First-principles data

According to DFT (PBEsol), Na2Te (Fm-3m) has a theoretical electronic band gap of 2.02 eV.
As measured, unstrained LiO (P63/mmc) has an optical gap of 3.0 eV (powder, 295 K, UV/Vis diffuse reflectance). According to AM05, hexagonal LiO (P63/mmc) (+1.5% biaxial strain in the (11-20) plane) has a theoretical min. direct gap of 2.056 eV.